Simulation summary

Within r2SCAN+D3(BJ)-ATM, AgNa3Cl3Br (#221) is found to have a volume of 22.3 Å3/atom.

Cs2GeCl5Br (#107) (uniaxially strained by +0.8% along [110]) was studied in PET-OMat-S (machine-learned potential), where its volume equals 34.1 Å3/atom.

When unstrained GeS2 (I-42d) is measured, the volume is 22.88 Å³/atom (diffraction). Within r2SCAN meta-GGA, GeS2 (I-42d) (+2% biaxial strain in the (100) plane) is found to have a volume of 24.9 Å3/atom.

Within r2SCAN meta-GGA, In9Pt2Ba (#191) is found to have a volume of 25.8 Å3/atom.

Within r2SCAN meta-GGA, CdGeS2O8 (#12) is found to have a volume of 13.4 Å3/atom.

GaInN2 (#31) was studied in PET-MAD-S 1.6 (machine-learned potential), where its volume equals 13.3 Å3/atom.

Within DFT (PBEsol), Mo2BC (Cmcm) is found to have a volume of 10.2 Å3/atom.

BaScAgS2Se (Cmcm) was studied in rMS-RPBEl, where its volume equals 24.6 Å3/atom.

Within r2SCAN meta-GGA, Mn3Ra2Sb2O2 (#139) is found to have a volume of 23.2 Å3/atom.

Within DFT-LDA, ZrUC2 (#166) is found to have a volume of 13.5 Å3/atom.

HgBiBa2O6 (#148) was studied in r2SCAN meta-GGA, where its volume equals 15.8 Å3/atom.

AcSBr (#129) was studied in PET-MAD-S 1.6 (machine-learned potential), where its volume equals 31.4 Å3/atom.